Computed values

compound & space group & system & theory & remark & result & expt. \\
\hline
interfacial S_Si in the C49-TiSi$_{2}$(131)/Si(111) contact & - & impurity sheet density 1.3×10¹⁴ cm⁻² & r2SCAN meta-GGA & a lone dopant may differ; an idealized interface; this method failed its lab check & electron Schottky barrier height 0.71 eV; Schottky barrier height for holes 0.07 eV & - \\
LaCoSn2Bi & P4/mmm & 119Sn Mössbauer spectrum & r2SCAN+rVV10 & - & Sn isomer shift relative to CaSnO$_{3}$ or SnO$_{2}$ 2.34 mm/s; Sn quadrupole splitting 3.57 mm/s; Sn-site V$_{zz}$ -41.0 ×10²¹ V/m²; asymmetry parameter of the electric field gradient at Sn 0.55 & - \\
CsCdAsO$_{4}$ & P2$_{1}$/m, #11 & - & r2SCAN meta-GGA & - & E above hull 23 meV atom⁻¹; cohesive energy of the solid 3.90 eV/atom; ρ 5.02 g/cc & - \\
LaPdPt$_{3}$B & P6/mmm, #191 & - & r2SCAN meta-GGA & - & modulus of rigidity 67.9 GPa; Young's modulus E 180 GPa & - \\
quadruple perovskite Mn4Cu3TmO12 & - & - & r2SCAN+U & - & Cu local moment (4f moments not included) -0.64 μB; Mn local moment (4f moments not included) 2.87 μB; O local moment (4f moments not included) -0.10 μB & - \\
Ti$_{8}$Nb & I4/mmm, #139 & - & r2SCAN meta-GGA & - & bulk resistivity times mean free path along the axis where the product is largest 8.37 ×10⁻¹⁶ Ω m² & - \\
Sr$_{2}$SiTe$_{2}$S$_{2}$ & P2$_{1}$/m, #11 & - & r2SCAN+rVV10 & - & vibrational free energy F$_{vib}$ at T = 50 K 31 meV atom⁻¹; vibrational free energy F$_{vib}$ at T = 100 K 25 meV atom⁻¹; vibrational free energy F$_{vib}$ at T = 200 K 2 meV atom⁻¹; vibrational free energy F$_{vib}$ at T = 298 K -32 meV atom⁻¹; vibrational free energy F$_{vib}$ at T = 600 K -178 meV atom⁻¹; vibrational free energy F$_{vib}$ at T = 1000 K -430 meV atom⁻¹ & - \\
BaLa$_{3}$Ni$_{2}$O$_{8}$ & Amm2, #38 & - & r2SCAN+U & - & formation energy -2.8 eV/atom & - \\
vanadyl trifluoride & P2$_{1}$/c, #14 & - & r2SCAN+D3(BJ) & - & mean atomic volume 13 Å3/atom & volume 13.02 Å³/atom (183 K, diffraction) \\
Rh$_{3}$CoAl$_{4}$ & P4/mmm, #123 & substitutional Zn on the Al site (8-fold site), sublattice concentration 1/16 & HSE06 hybrid DFT & - & D(E) averaged from about 0.4 eV below to about 0.4 eV above E$_{F}$ 0.178 states/eV per atom; spin polarisation in the vicinity of the Fermi level 33.26 %; total magnetic moment per cell 2.781 μB; largest single-site spin moment (m$_{max}$) 1.213 μB & - \\
thallous fluoride & Pbcm, #57 & - & r2SCAN+rVV10 & - & formation energy -1.9 eV/atom & formation enthalpy -324.7 kJ/mol (298 K) \\
potassium monophosphide & P2$_{1}$2$_{1}$2$_{1}$, #19 & - & r2SCAN+rVV10 & - & B$_{0}$ 23 GPa & - \\